Simulation summary

When Mo2 Na1 S4 (No. 58) is calculated with r2SCAN meta-GGA, the computed VBM–CBM gap is 0.0 eV.

We ran HSE06 hybrid DFT on Fe1 O8 Se2 Tl1 (No. 147) and found that its computed VBM–CBM gap is 3.4 eV.

We ran HSE06 hybrid DFT on La2 S2 Se1 (No. 62) and found that its computed VBM–CBM gap is 1.6 eV.

We ran optB86b-vdW on Ag1 H3 Li4 (No. 166) and found that its computed VBM–CBM gap is 0.0 eV.

We ran DFT (PBEsol) on Sn3Ge4SeTe6 (Cm) (-2% biaxial strain in the (001) plane) and found that its computed VBM–CBM gap is 0.0 eV.

Experimentally, AgCd2GaSe4 (Pmn21) has a band gap of 1.7 eV (293 K, optical absorption edge). When wurtz-stannite AgCd₂GaSe₄ is calculated with HSE06 hybrid DFT, the computed VBM–CBM gap is 1.5 eV.

We ran r2SCAN meta-GGA on Al3 O7 V1 (No. 160) and found that its computed VBM–CBM gap is 3.6 eV.

We ran HSE06 hybrid DFT on Ca1 Cl6 La1 Na1 (No. 143) and found that its computed VBM–CBM gap is 6.1 eV.

When Ca1 La2 Ru2 (No. 187) is calculated with DFT (PBE), the computed VBM–CBM gap is 0.0 eV.

When Br1 Cl1 O4 Sr1 (No. 8) is calculated with GW (G₀W₀@r2SCAN), the computed VBM–CBM gap is 4.3 eV.

We ran HSEsol on Ba1 Ra1 Te2 (No. 123) and found that its computed VBM–CBM gap is 1.5 eV.

Experiment gives LiBO2 (P21/c) an optical gap of 7.56 eV (vacuum-UV transmission cutoff). We ran HSE06 hybrid DFT on LiBO2 (I-42d) and found that its computed VBM–CBM gap is 9.2 eV.